[hybrid DFT (HSE06)] orthorhombic C4N4Te in No. 19: theoretical smallest direct gap = 2.25 eV, theoretical band gap in the presence of spin-orbit coupling = 2.26 eV, theoretical spin-orbit-corrected direct band-gap energy = 2.26 eV
[B3LYP] monoclinic gold chloride (AuCl3) in No. 14 (remark: it relaxed far from the starting structure): atomic volume = 58 A^3/atom [experiment: volume = 26.81 Å³/atom (diffraction)]
[hybrid DFT (HSE06)] rhombohedral TbAl3(BO3)4 in No. 155 (remark: 4f levels left out): theoretical band-gap energy = 7.4 eV
[r²SCAN with spin–orbit coupling] cubic V-Cr-Fe compound V2CrFe in No. 225: spin magnetization μ₀M = 0.13 T
[DFT (r2SCAN)] V2Ru2Ga in Cmcm: intraband plasma frequency = 2.26 eV, root-mean-square Fermi velocity = 2.75 ×10⁵ m/s, ρ0 × λ = 29.9 ×10⁻¹⁶ Ω m², ωp,min = 1.37 eV, largest principal plasma frequency = 2.75 eV, resistivity × MFP along the best axis = 21.7 ×10⁻¹⁶ Ω m²
[DFT (r2SCAN)] delafossite CuRhO2: nearest-neighbour Cu–O distance = 1.83 Å, nearest-neighbour Rh–O distance = 2.05 Å
[DFT (r2SCAN)] CaAu6Zn2 in P6/mmm: shear modulus = 24.2 GPa, tensile modulus = 67.0 GPa, lateral contraction ratio ν = 0.38, density = 11.8 g/cm^3, bulk modulus B = 95.3 GPa, universal anisotropy index A^U = 0.55
[hybrid DFT (HSE06)] monoclinic RuC4O4I2 in No. 15: theoretical band-gap energy = 3.4 eV
[hybrid DFT (HSE06)] RbAuPo in Pmma: theoretical smallest direct gap = 1.39 eV, theoretical band gap in the presence of spin-orbit coupling = 0.93 eV
[r²SCAN with hybrid band edges] amorphous Hf0.5Ti0.5O1.71N0.19 on Ga2AsSb (remark: a learned potential made the glass; this method failed its lab check): electron tunneling barrier = 1.324 eV, hole tunneling barrier = 2.575 eV
[DFT (r2SCAN)] rhombohedral La-Pd-Ga compound LaPd2Ga in No. 166, substitutional indium impurity at the gallium site (In_{Ga}), 1 of 8 replaced: lattice parameter a = 4.447 Å, length of lattice vector c = 14.68 Å, average nearest-neighbor distance at the 6-coordinate dopant site = 2.717 Å, atomic volume change ΔΩ/Ω0 = 1.050 %
[hybrid DFT (HSE06)] trigonal bismuth selenide (Bi2Se5) in No. 147: theoretical band-gap energy = 1.0 eV
[DFT-PBEsol] triclinic ordered CsGaBr0.5Cl2.5 in No. 1 (remark: doubtful: the cell and its end members may not have kept one structure): ΔE_mix vs. P-1 CsGaCl3 and P-1 CsGaBr3 = 2.561 meV atom⁻¹
[DFT-PBEsol] defect chalcopyrite CdAl2Te4 in I-4: lowest ω_opt(Γ) (< 0 if imaginary) = 50.99 cm⁻¹, lattice thermal conductivity (κxx + κyy + κzz)/3 at room temperature = 2.918 W/(m·K), lattice contribution to the thermal conductivity normal to the c axis at room temperature = 2.792 W/(m·K), lattice thermal conductivity κL along c at room temperature = 3.170 W/(m·K), directionally averaged lattice thermal conductivity at room temperature without isotope scattering = 2.965 W/(m·K)
[DFT (LDA)] monoclinic ordered K1.5Rb1.5H2F in No. 5: hole effective mass (harmonic mean over directions) = 1.302 m₀
[DFT (r2SCAN)] MnCu4Sn in F-43m: largest atom-resolved magnetic moment = 4.25 Bohr magnetons, saturation magnetization = 0.00 T, spin polarization ratio at the Fermi energy (absolute value) = 0.00 %, ferromagnetic stabilization energy relative to the lowest competing magnetic order = -54 meV per magnetic atom [experiment: ordered moment = 4.7 μB (for Mn, at 22 K, by neutron diffraction)]
[DFT (r2SCAN)] Ba3Ti3O8 in C2/m (remark: the magnetic order is undecided): largest atom-resolved magnetic moment = 0.41 Bohr magnetons, saturation magnetization = 0.12 T, spin polarization ratio at the Fermi energy (absolute value) = 95 %, ferromagnetic stabilization energy relative to the lowest competing magnetic order = 3 meV per magnetic atom
[DFT (r2SCAN)] tetragonal Ti-Au compound TiAu2 in No. 139: heat of formation = -0.5 eV per atom
[DFT (r2SCAN)] PdNiSn2 in P4mm, +3% biaxial strain in the (001) plane: density of states within about 0.2 eV of the Fermi energy = 0.407 states/eV per atom, ⟨vF⟩ = 5.727 10⁵ m/s, elastic strain energy = 18.34 meV atom⁻¹, direction-averaged in-plane stress σip (positive for tension) = 5.173 GPa
[hybrid DFT (HSE06)] tetragonal nickel selenide (NiSe2) in No. 141, substitutional tin impurity at the nickel site (Sn_{Ni}), 1 of 8 replaced: density of states within about 0.4 eV of the Fermi energy = 0.187 states/eV per atom
[r²SCAN+rVV10] orthorhombic yttrium magnesium carbide (Y3MgC3) in No. 51: mean imaginary part of the interband dielectric function from 800 to 2500 nm = 22
[r²SCAN+U] Pr2ZnMnO6 in C2/m: electron effective mass mn* (density of states) = 1.1 m₀, effective density of states in the conduction band at room temperature = 3e+19 cm⁻³, energy offset of the next same-spin conduction band = 0.61 eV, effective mass of holes = 1.2 m₀, density of states effective mass of holes = 3.3 m₀, effective density of states at the valence band edge at room temperature = 1.5e+20 cm⁻³
[DFT (r2SCAN)] monoclinic Hf3O3N2 in No. 8, hole trapped by its own lattice distortion: energy gain upon self-trapping = 0.15 eV, level position above the VBM = 0.95 eV, structural distortion energy ΔE_dist = 0.80 eV
[DFT (r2SCAN)] orthorhombic gold aluminum germanide (Au8AlGe2) in No. 71: ε2 at 0.5 eV excluding the intraband (Drude) term = 106, ε2 at 0.75 eV excluding the intraband (Drude) term = 77, ε2 at 1 eV excluding the intraband (Drude) term = 66, ε2 at 1.25 eV excluding the intraband (Drude) term = 42, ε2 at 1.5 eV excluding the intraband (Drude) term = 33, ε2 at 2 eV excluding the intraband (Drude) term = 22